r2SCAN shifted to the HSE06 gap gives RuIrF6 (P312) an ordinary index no at 589 nm (E ⊥ c) of 2.22 and a refractive index for 589 nm light polarised parallel to the c-axis of 2.32.
r²SCAN gives BiZnO3 (R3) (calculated at 300 K) a phonon frequency below which 50% of the heat is carried of 36 cm^-1 and a phonon frequency below which 90% of the heat is carried of 137 cm^-1.
r²SCAN gives γ-CuI (F-43m) a modulus of rigidity of 16 GPa and a tensile modulus of 42 GPa.
r2SCAN+rVV10 predicts that Rb5PdPoO2 (P4/mmm) has an atomic volume of 33.5 Å³/atom.
r²SCAN predicts that MoCrGaC (P63mc) has a Fermi-level DOS projected onto Mo 4d orbitals (per eV per Mo atom) of 0.72, a Fermi-level DOS projected onto Cr 3d orbitals (per eV per Cr atom) of 0.59, a Fermi-level DOS projected onto Ga 4s orbitals (per eV per Ga atom) of 0.002, a Fermi-level DOS projected onto Ga 4p orbitals (per eV per Ga atom) of 0.078 and a Fermi-level DOS projected onto C 2p orbitals (per eV per C atom) of 0.036.
r2SCAN+U predicts that Rb4UBr7 (C2/m) has a computed band gap of 2.04 eV.
r²SCAN predicts that YAuAl3 (I4mm) has a 400–700 nm absorption cross section per volume of a sphere in water in the small-particle limit of 12 μm²/μm³ and a 700–1350 nm absorption cross section per volume of a sphere in water in the small-particle limit of 4.1 μm²/μm³.
r²SCAN gives NaZr5N7 (Cmcm) a volumetric mass density of 5.61 g/cc, a decomposition energy (negative if stable) of 86 meV per atom and an E_coh per atom of 6.47 eV/atom.
r2SCAN+rVV10 gives SbBr4 (Fd-3m) a volumetric mass density of 4.25 g/cc, a decomposition energy (negative if stable) of 125 meV per atom, an E_coh per atom of 2.15 eV/atom and a DOS at the Fermi level of 0.53 per eV per atom.
r²SCAN predicts that a native silicon interstitial in Hf4SiN3 (P63/mmc) (remark: with the framework broken) has a binding energy for single-Si insertion of -0.44 eV.
r2SCAN with HSE06 band edges gives a vanadium atom occupying a zinc lattice site in Y2ZnS4 (Pnma) (remark: further charges may be stable) a luminescence band width at room temperature for capture of a hole by the defect with charge 0 of 0.44 eV.
r²SCAN predicts that a neutral vacancy on the oxygen sublattice in orthorhombic SrSnO3 (Pnma) (4c position, (x, y, z) = (0.49, 0.25, 0.57), oxygen-rich environment) has an E_f (unrelaxed) of 4.88 eV and a Δμ_tot of 0.0 μ_B.
r²SCAN predicts that a neutral vacancy on the hafnium sublattice in HfMnIr2Co2Al2 (P-4m2) (pure-element reservoirs, 32-atom supercell) has a formation energy of 4.91 eV.
r²SCAN predicts that the Ba4In6O13(100) surface (Iba2) (half a plane of O termination above O, from the bulk band edges) has a surface ionization energy of 5.41 eV.
r2SCAN+D3(BJ) gives C2F6O3 (P-1) (at 6 GPa) an atomic volume of 9.5 Å³/atom. Measurements on C2F6O3 (P-1) at ambient pressure find a volume of 12.73 Å³/atom (diffraction).
r2SCAN shifted to the HSE06 gap gives Li2CaThS4 (P2/m) a direct-transition absorption onset at α = 1 × 10⁴ cm⁻¹ of 3.67 eV, a computed energy difference ΔE (absorption onset minus band gap) of 0.72 eV, a direct-transition absorption onset at α = 10 × 10⁴ cm⁻¹ of 4.03 eV, an α at 589 nm (direct transitions only) of 0.00 per μm and a photovoltaic efficiency limit of a 0.5 μm film from direct optical transitions of 1.2 %.
r2SCAN+rVV10 predicts that C13H13NO4 (C2) has a minimum C–H interatomic distance of 1.08 Å, a minimum C–O interatomic distance of 1.21 Å, a minimum O–N interatomic distance of 1.22 Å and a C–C nearest-neighbor distance of 1.33 Å.
r2SCAN+D3(BJ) predicts that HfSn3S4Se2Te2 (Cm) (-2.4% biaxial strain in the (001) plane, other dimensions held) has a computed band gap of 0.00 eV.
r²SCAN gives BaPdSn4 (Cmcm) a computed band gap of 0.00 eV.
r²SCAN gives Pd4Ag4Au (I4/mmm) a Drude plasma energy ħΩ_p of 5.61 eV, a Fermi velocity vF (rms) of 7.73 ×10⁵ m/s, a product of resistivity and mean free path of 12.7 ×10⁻¹⁶ Ω m², a smallest principal plasma frequency of 5.45 eV, an ωp,max of 5.70 eV and a resistivity scaling figure of merit ρλ for the best axis of 12.5 ×10⁻¹⁶ Ω m².
r2SCAN+rVV10 predicts that BaSnS2 (Pmc21) has an E_above_hull of 9 meV per atom, an E_coh per atom of 4.48 eV/atom, a volumetric mass density of 4.77 g/cc and a formation energy with SOC of -1.517 eV/atom. In experiments on BaSnS2 (monoclinic, P21/c), the density is 4.6298 g/cm³ (X-ray density).
r2SCAN+rVV10 gives K3Ce2YS6 (C2/m) a width of the fully spin-polarized energy window below the VBM of 2.06 eV and a spin splitting between the conduction band edges of 0.12 eV.
r²SCAN predicts that CaAu2Zn3 (C2/m) has a 400–700 nm absorption cross section per volume of a sphere in water in the small-particle limit of 20 μm²/μm³ and a 700–1350 nm absorption cross section per volume of a sphere in water in the small-particle limit of 2.7 μm²/μm³.
r²SCAN gives Remeika phase La3Co4Sn13 a formation energy from the elements of -0.31 eV/atom.